DFT results

zinc tin phosphide (101) (I-42d) covered by copper indium diselenide (101) (I-42d), coincidence cell 2 was studied in r2SCAN+rVV10 (remark: this method missed its lab check), where its valence offset (film less substrate) equals -0.04 eV and its conduction offset (film less substrate) equals -1.32 eV. Within r2SCAN+rVV10, amorphous germanium-tellurium-selenium (20 at.% Ge, 30 at.% Te and 50 at.% Se) (remark: a learned potential made the glass) is found to have a harmonic heat capacity (500 K) of 0.266 J/(g K) and a harmonic heat capacity (600 K) of 0.267 J/(g K). kagome iron germanide was studied in DFT (r2SCAN) (remark: in its own antiferromagnetic order), where its magnetic moment equals 0.00 μB per atom. In the lab, FeGe (cubic B20, P213) shows a saturation moment per atom of 0.5 μB. hexagonal Nb5N6 in No. 193 was studied in PBEsol+DMFT at 600 K, where its magnetic ions' share of the states at the poorer edge of the gap by DMFT, taken as 0 if there is no gap or a wide band sets it equals 0.00 %. Within DFT (r2SCAN), Ti3MoN4 in Pm-3m is found to have a unscreened plasma energy of free electrons of 7.53 eV, a lowest plasmon of 12.71 eV, a plasmonic quality −ε1/ε2 at 633 nm of 2.3, a sunlight absorbed by an opaque piece of 22 %, a daylight through a 10 nm film of 50 % and a mean interband ε2 from 800 to 2500 nm of 27. Within GFN1-xTB (tight binding), tetragonal RuRh8 in No. 139 ((001) in-plane biaxial strain of +2%, no out-of-plane cell relaxation) is found to have an energy relative to the unstrained cell of 15.30 meV/atom and a mean in-plane stress, positive in tension of 7.518 GPa. Within r2SCAN+rVV10, trigonal LiTlPbCl6 in No. 163 is found to have a distance to the next valence band of 0.34 eV. Within r2SCAN+rVV10, rhombohedral La8P3NSe4 in No. 166 is found to have a permittivity at 633 nm (ε1) of 4.1 and a permittivity at 633 nm (ε2) of 0.92. Mg3TaRh4 in R-3m was studied in DFT (r2SCAN), where its interband ε2 (0.5 eV) equals 71, its interband ε2 (0.75 eV) equals 63, its interband ε2 (1 eV) equals 34, its interband ε2 (1.25 eV) equals 24, its interband ε2 (1.5 eV) equals 20 and its interband ε2 (2 eV) equals 19. tetragonal BaMg2PtGa in No. 107 was studied in DFT (r2SCAN), where its unscreened plasma energy of free electrons equals 4.37 eV, its least unscreened plasma energy over polarisations equals 4.21 eV, its lowest plasmon equals 10.00 eV, its plasmonic quality −ε1/ε2 at 633 nm equals 0.87, its sunlight absorbed by an opaque piece equals 35 % and its daylight through a 10 nm film equals 37 %. Electrons in IrPTe in Pbca was studied in HSE06 + spin-orbit coupling, where its Seebeck coefficient at 900 K (doping 1e+18 per cm³) equals -632 μV/K, its Seebeck coefficient at 900 K (doping 1e+19 per cm³) equals -434 μV/K, its Seebeck coefficient at 900 K (doping 1e+20 per cm³) equals -244 μV/K and its Seebeck coefficient at 900 K (doping 1e+21 per cm³) equals -97 μV/K. Within r2SCAN+rVV10 shifted to the HSE06 gap, monoclinic Sr3Ce2HfP6 in No. 12 is found to have a refractive index at long wavelengths of 3.61, an electronic permittivity of 13.0, a refractive index at 589 nm of 3.61, a birefringence at long wavelengths of 0.450, a birefringence at 589 nm of 0.779 and an onset of direct absorption at 1 per μm of 1.36 eV.